DFT results

We ran PBEsol on the neutral point defect Hᵢ in Ge₂Sb₄STe₇ (No. 8) (42-atom simulation cell, with respect to the elemental phases) (remark: doubtful: it includes the strain energy of another functional's geometry) and found that its formation energy E_f is 0.3 eV. When Pr₂O₂Te (No. 139) is calculated with HSE06 (remark: 4f levels left out), the theoretical band gap E_g is 2.4 eV. As measured, it has an optical gap of 2.6 eV (roughly, at an unstated temperature, from a diffuse-reflectance Tauc plot, on a powder). We ran r2SCAN on LiSiB (No. 186) and found that its ΔE_f is -0.1 eV per atom. When InTi₃ (No. 139) is calculated with LAK, the theoretical band gap E_g is 0.0 eV. We ran r2SCAN on Au₃NaCs₄ (No. 25) and found that its theoretical band-gap energy (incl. SOC) is 0.00 eV. When Ni3Rh8 (C2/m) is calculated with r2SCAN, the mean Bader effective charge Q_B of Ni is 0.21 e and the mean Bader effective charge Q_B of Rh is -0.08 e. We ran r2SCAN+rVV10 on P4/nmm CaHI(001) on F-43m InP(110) and found that its ideal work of separation (W_sep) is 0.242 J/m², its shortest nearest-neighbour distance across the interface is 3.54 Å and its interface dipole Δ is -0.348 eV. When HgMgSe₂ (No. 8) is calculated with r2SCAN+rVV10, the stiffness matrix element C46 is -5.4 GPa. When La5CoBi2 (Pbam) is calculated with r2SCAN+rVV10, the Bi 6s orbital occupancy per atom is 1.6, the DOS-weighted average of E − E_F over occupied Bi 6s states is -10.91 eV, the Bi 6p orbital occupancy per atom is 3.6 and the DOS-weighted average of E − E_F over occupied Bi 6p states is -2.50 eV. When Al on Ge's site in AgInGeTe4 (I-4) is calculated with HSE06, the trap level E_t − E_v (0/−) is 0.03 eV and the trap depth E_c − E_t (0/−) is 1.32 eV. We ran PBEsol on a (100)-oriented La₂Mg₅Ca surface (No. 139) (5.0 Å thick film) (remark: doubtful: the cells may differ in a second way, such as a distortion that only some of them made, so their differences needn't come from the stated change) and found that its specific surface energy is 0.7 J/m². We ran r2SCAN+rVV10 on Immm Nb3B4(001) on Im-3m Cs(110) and found that its ideal work of separation (W_sep) is 0.72 J/m², its shortest nearest-neighbour distance across the interface is 3.52 Å and its ΔΦ (film relative to the substrate) is 2.04 eV.